First-principles data

crystal, symmetry, case, method, remark, result, experimental value
Sr₃P₄O₁₃, "P1̄, #2", -, DFT (r2SCAN), -, ε_s 9.5, -
MoNbSiC₃, "P3m1, #156", "P3m1 chemical order, 21% hetero-pairs", hybrid DFT (HSE06), doubtful: a label or description may not fit the structure that was computed, "near-Fermi-level density of states (DOS, window half-width ≈ 0.4 eV) 0.340 states/eV per atom", -
K₃SbI₆, "P2₁/c, #14", -, r2SCAN+rVV10, -, K 3p orbital occupancy per atom 6.0; VBM-referenced center of mass of the occupied K 3p partial DOS -12.91 eV; Sb 5s orbital occupancy per atom 2.0; VBM-referenced center of mass of the occupied Sb 5s partial DOS -7.85 eV; Sb 5p orbital occupancy per atom 2.4; I 5p orbital occupancy per atom 5.5, -
IrTaHf₂O₈, "Cmm2, #35", -, DFT (r2SCAN), -, "lowest zone-center optical phonon frequency (negative if imaginary) 63.60 1/cm; lattice thermal conductivity at 300 K, averaged over x, y and z 11.64 W/m·K; κ_l,avg (300 K, no isotope scattering) 11.67 W/m·K", -
C₁₄H₁₄N₂Na₂O₅, "Pc, #7", -, hybrid DFT (HSE06), -, computed band-gap energy 3.68 eV, -
GaCo₂Zr₂, "Immm, #71", -, DFT (r2SCAN), -, principal EFG component V_zz at the Zr site 2.53 ×10²¹ V/m²; asymmetry parameter η of the Zr EFG tensor 0.35; magnitude of the Zr quadrupole coupling constant 10.8 MHz; Zr NQR frequency ν_NQR (highest line) 3.15 MHz; principal EFG component V_zz at the Co site 2.16 ×10²¹ V/m²; asymmetry parameter η of the Co EFG tensor 0.29, -
SrMgPt2Al, I-4m2, -, DFT (r2SCAN), -, computed band-gap energy 0.00 eV, -
Ni, -, -, OFR2, -, μ_spin(Ni) 0.71 μB, "ordered moment 0.6 μB (for Ni, reduced to saturation at 0 K)"
Pb₂Sr₃Ba₃SbGe₃, "C2, #5", (010) in-plane biaxial strain of +2%, SevenNet-l3i5 (machine-learned potential), -, strain energy per atom 3.699 meV/atom; mean biaxial stress (tension positive) 0.804 GPa, -
RhLaC₂, "P4₁, #76", -, DFT (r2SCAN), -, bulk modulus divided by modulus of rigidity 2.61; longitudinal sound velocity 5.58 km s⁻¹; v_t 2.81 km s⁻¹; average sound velocity 3.15 km s⁻¹; T_D 379 K; theoretical minimum κ_L 1.0 W/m·K, -
Bi₂Se₃O₁₀, "C2/c, #15", "Se 3d core electrons, reference: 2H-NbSe2, in space group 194", DFT (r2SCAN), -, binding energy E_B (E_VBM = 0) 56.78 eV; binding energy shift ΔE_B 3.68 eV; initial-state contribution to the core-level shift 2.08 eV; final-state screening contribution to the chemical shift 1.60 eV, -
AgCr₆Se₈, "R3̄, #148", -, PET-OMat-S (machine-learned potential), without LO-TO splitting, highest phonon wavenumber at q = 0 (without LO–TO splitting) 353 1/cm, -
ZrHf₃Cl₈, "R3m, #160", -, r2SCAN+D3(BJ), -, mean atomic volume 20.9 Å^3/atom, -
SnGaV₆, "Pm3̄, #200", -, DFT (r2SCAN), -, Sn 5s orbital occupancy per atom 1.3; occupied Sn 5s band centre relative to E_F -8.72 eV; Sn 5p orbital occupancy per atom 3.3; occupied Sn 5p band centre relative to E_F -3.50 eV, -
Mg2RuIn, P63/mmc, "(0001) surface, 8.3 Å film", DFT (r2SCAN), -, ⟨d_NN⟩ 2.723 Å; distance between the top and bottom atomic planes of the slab 6.894 Å; shortest interatomic distance 2.668 Å, -
InTi₂N, "R3̄m, #166", -, HSE03, -, "near-Fermi-level density of states (DOS, window half-width ≈ 0.2 eV) 0.446 states/eV per atom; ⟨v_F⟩ 3.080 10⁵ m/s", -